DFT results

[r2SCAN] NbMoCr4 (space group F-43m): local magnetic moment on Nb = 0.09 μ_B, local magnetic moment on Mo = 0.12 μ_B, local magnetic moment on Cr = 0.20 μ_B
[r2SCAN] MnFeSi (space group Pnma): local magnetic moment on Mn = 3.14 μ_B, local magnetic moment on Fe = 2.14 μ_B, local magnetic moment on Si = -0.14 μ_B
[r2SCAN] MoMn₃B₄ (space group Pm, monoclinic): local magnetic moment on Mo = -0.04 μ_B
[r2SCAN] Ta2FeRh (space group P4/mmm): local magnetic moment on Rh = 0.14 μ_B
[r²SCAN+rVV10] RbAgRhCl₆ (space group P312, trigonal): local magnetic moment on Ag = 0.31 μ_B, local magnetic moment on Rh = 0.16 μ_B, local magnetic moment on Cl = 0.07 μ_B
[r2SCAN] Sc3ZrCo (space group C2/m): local magnetic moment on Co = 1.33 μ_B
[r2SCAN] Pt₂CoGa (space group I4/mmm, tetragonal): local magnetic moment on Pt = 0.15 μ_B, local magnetic moment on Co = 2.04 μ_B, local magnetic moment on Ga = -0.03 μ_B
[r²SCAN+rVV10] RbPuSnTe3 (space group P21/m): local magnetic moment on Pu = 4.96 μ_B
[r2SCAN] BaCo₄Ge₆ (space group I4̄2m, tetragonal): local magnetic moment on Co = 0.17 μ_B
[r²SCAN+U] Ca₂NiF₆ (space group P4₂/mnm, tetragonal): local magnetic moment on Ni = 1.77 μ_B
[r2SCAN] NbMn₂Ga₅ (space group I4/mmm, tetragonal): local magnetic moment on Nb = -0.13 μ_B, local magnetic moment on Mn = 3.09 μ_B
[r2SCAN] Pd₂Pt₉Au (space group P4/mmm, tetragonal): local magnetic moment on Pd = 0.21 μ_B
[r2SCAN] Mo₄Mn₂Zn₃C₃ (space group C2/c, monoclinic): local magnetic moment on Mn = 2.82 μ_B
[r²SCAN+U] LaCeBr₅ (space group P2₁/m, monoclinic): local magnetic moment on La = 0.16 μ_B, local magnetic moment on Ce = 1.25 μ_B
[r2SCAN] Nb₂CoRu₅B₂ (space group P4/mbm, tetragonal): local magnetic moment on Co = 2.35 μ_B
[r2SCAN] V₄Mn₅Si (space group P4/mmm, tetragonal): local magnetic moment on Si = -0.12 μ_B
[r²SCAN+rVV10] Cs₂AgPuBr₆ (space group P3̄m1, trigonal): local magnetic moment on Pu = 4.78 μ_B
[r2SCAN] Rh₂MnIn (space group P4/mmm, tetragonal): local magnetic moment on Rh = 0.37 μ_B, local magnetic moment on Mn = 3.97 μ_B
[r²SCAN+U] Na₂BaUF₈ (space group P1, triclinic): local magnetic moment on U = 1.70 μ_B
[r2SCAN] MnCo₄Ni₄ (space group I4/mmm, tetragonal): local magnetic moment on Mn = 3.49 μ_B, local magnetic moment on Co = 1.97 μ_B, local magnetic moment on Ni = 0.75 μ_B
[r²SCAN+rVV10] K₂UNp₂S₆ (space group C2/m, monoclinic): local magnetic moment on U = 1.93 μ_B
[r2SCAN] U₂AsN₂ (space group P3̄m1, trigonal): local magnetic moment on U = 1.31 μ_B, local magnetic moment on As = -0.15 μ_B, local magnetic moment on N = -0.12 μ_B; vs measured: ordered moment 1.6 μB (for U, 4 K, neutron diffraction)
[r²SCAN+U] Pb₂VO(AsO₄)₂ (space group P2₁/c, monoclinic): local magnetic moment on V = 0.74 μ_B
[r²SCAN+rVV10] RbPuSnBr₆ (space group P1, triclinic): local magnetic moment on Pu = 4.79 μ_B